Simulation summary

DFT-r2SCAN predicts that ordered Hf₀.₅Ti₀.₅N (P4/mmm) has a resistivity ρa at room temperature of 25 uOhm cm and a c-axis resistivity at room temperature of 21 uOhm cm. r2SCAN with HSE06 band edges gives a substitutional S impurity at the As site in titanium ruthenium arsenide (Ti₂Ru₃As₂) (R3m) (3a position (0, 0, 0.74), optimal growth conditions for forming this defect) a formation energy with the Fermi level at midgap of 2.12 eV. DFT-r2SCAN predicts that alpha-Bi₂Ti₄O₁₁ has a B0 of 125 GPa. r2SCAN+U gives Tl2CaNiF6 (Fm-3m) a highest spin moment in any atom-centred sphere of 1.76 Bohr magnetons. DFT-r2SCAN gives Rb₂PbSi₃O₉ (P6₃/m) an EFG Vzz (Si) of 3.27 ×10²¹ V/m² and a η of the EFG at Si of 0.81. DFT-PBEsol predicts that the Ni-Pd compound Ni₃Pd (Fmmm) has an atomic volume of 11.5 A^3/atom. DFT-r2SCAN gives ordered MgSe₀.₅Te₀.₅ (R3̄m) ([11̄00] axis strained uniaxially by +1%) (remark: without LO-TO splitting) an ω_max(Γ) of 306 cm^-1. DFT-HSE06 gives the (111̄) face of strontium manganese nitride (Sr₅Mn₂N₆) (C2/c) (outermost layer Sr (out of SrN), subsurface N (out of SrN) and Sr, from the bulk band edges) a surface IP of 3.84 eV. DFT-r2SCAN predicts that titanium selenide (TiSe) (Pnma) has an averaged Ti self-IFC of 141 N/m and an averaged Se self-IFC of 153 N/m. DFT-PBEsol gives copper niobium oxide (Cu₃Nb₂O₈) (P1̄) (remark: not the ground state; doubtful: the moment doesn't fit the electron count, so bands are partly filled on this k-mesh) an average DOS within approximately ±0.4 eV of the Fermi level of 0.296 states/eV per atom, a spin polarization P close to the Fermi level of -8.28 % and a maximum local spin moment of 0.541 Bohr magnetons. When it is measured, the ordered moment is 0.69 μB (triclinic, polar helicoidal magnetic phase, powder, for Cu, 1.6 K). DFT-PBEsol predicts that the Hf-Au-In compound HfAuIn (F4̄3m) has a B0 of 126 GPa. DFT-HSE06 gives BiAg2GaS4 (I-4) a computed E_gap of 2.29 eV. DFT-r2SCAN predicts that the Ca-Pd compound CaPd (Pnma) has a Pd NQCC (absolute value) of 72.7 MHz and a maximum palladium nuclear quadrupole resonance (NQR) frequency of 20.6 MHz. DFT-r2SCAN predicts that calcium lanthanum rhodium oxide (Ca₂LaRhO₆) (P2₁/c) has a C46 of 5.0 GPa. DFT-r2SCAN gives BeGe₃O₇ (Cmcm) a net magnetic moment μ of 0.00 μB per atom. DFT-r2SCAN predicts that Sc₆As₅S (C2/m) has an EFG Vzz (S) of 0.05 ×10²¹ V/m², a η of the EFG at S of 0.82, a S NQCC (absolute value) of 0.088 MHz and a maximum sulfur nuclear quadrupole resonance (NQR) frequency of 0.049 MHz. DFT-r2SCAN gives Pm₆TeO₁₂ (R3̄) an effective hole mass parallel to the ab plane of 2.9 m₀ and a hole mass parallel to the c-axis of 11 m₀. DFT-r2SCAN gives Zr3NiSi2 (Pnma) a Zr 4d PDOS at EF (states/eV/Zr atom) of 0.87, a Ni 3d PDOS at EF (states/eV/Ni atom) of 0.73 and a Si 3p PDOS at EF (states/eV/Si atom) of 0.16. DFT-r2SCAN predicts that magnesium oxide (MgO₂) (Pa3̄) has a vibrational free energy F_vib at T = 50 K of 79 meV/atom, a vibrational free energy F_vib at T = 100 K of 79 meV/atom, a vibrational free energy F_vib at T = 200 K of 74 meV/atom, a vibrational free energy F_vib at T = 298 K of 63 meV/atom, a vibrational free energy F_vib at T = 600 K of -5 meV/atom and a vibrational free energy F_vib at T = 1000 K of -148 meV/atom. r2SCAN+rVV10 predicts that cesium thallium silver telluride (CsTl₂AgTe₂) (Pmc2₁) has a DOS-weighted average of E − E_VBM over occupied Ag 4d states of -3.88 eV, a number of electrons in occupied 5s states per Te atom of 1.8, a DOS-weighted average of E − E_VBM over occupied Te 5s states of -10.26 eV, a number of electrons in occupied 5p states per Te atom of 4.7 and a DOS-weighted average of E − E_VBM over occupied Te 5p states of -1.45 eV. DFT-r2SCAN predicts that cobalt zinc germanide (Co₉ZnGe₂) (P6₃/mmc) has a net magnetic moment μ of 1.21 μB per atom. DFT-HSE06 predicts that CsPuHCl6 (P1) has a computed E_gap of 2.72 eV. DFT-r2SCAN predicts that the Sc-Co-In compound Sc₄Co₃In (P4/mmm) has a reflectivity (450 nm) of 49 %, a reflectivity (550 nm) of 45 %, a reflectivity (633 nm) of 44 % and a reflectivity (650 nm) of 45 %. DFT-r2SCAN gives the (01-12) surface of Cu (R-3m) (ending in half a plane of Cu over Cu and Cu) a mean of the two principal surface stresses (tension positive) of 1.4 N/m. DFT-r2SCAN predicts that the (101̄0) face of niobium vanadium sulfide (Nb₃VS₆) (P6₃22) (outermost layer half a plane of Nb₂S₄, subsurface Nb₂VS₄) has a local magnetic moment of the topmost V atoms of 1.92 Bohr magnetons. DFT-r2SCAN predicts that hafnium iridium nitride (Hf₆IrN) (P1̄) has a Hf 5d PDOS at EF (states/eV/Hf atom) of 0.50, an Ir 5d PDOS at EF (states/eV/Ir atom) of 0.22 and a N 2p PDOS at EF (states/eV/N atom) of 0.038. DFT-r2SCAN predicts that the (10-10) surface of NbGe2 (P6222) (ending in 2 Ge over Ge) has a work function φ of 4.55 eV. r2SCAN+U shifted to the HSE06 gap gives mercury cobalt oxide (Hg₂Co₃O₈) (P1̄) a principal refractive index at 589 nm (axis inclined 18° to c) of 3.26, an index of refraction at 33° to the a-axis for a wavelength of 589 nm of 3.66 and a n(589 nm) at 46° from the b axis of 4.05. r2SCAN + spin-orbit coupling predicts that holes in KReO4 (I41/a) (remark: The holes are so heavy that they may hop rather than move in bands, which the calculation assumes) has a thermopower at room temperature for a doping level of 1e+18 cm⁻³ of 797 μV/K, a thermopower at room temperature for a doping level of 1e+19 cm⁻³ of 599 μV/K, a thermopower at room temperature for a doping level of 1e+20 cm⁻³ of 402 μV/K and a thermopower at room temperature for a doping level of 1e+21 cm⁻³ of 215 μV/K. DFT-r2SCAN predicts that the (101̄4) face of Ca-Y-Ni compound Ca₃YNi₈ (R3m) has a surface energy of 1.34 J/m^2. DFT (LDA) predicts that the Cu-Zr-Sn compound CuZrSn (P6₃mc) has an average DOS within approximately ±0.2 eV of the Fermi level of 0.425 states/eV per atom. r2SCAN+U gives V₄O₇F₅ (P1) a net magnetic moment μ of 0.00 μB per atom.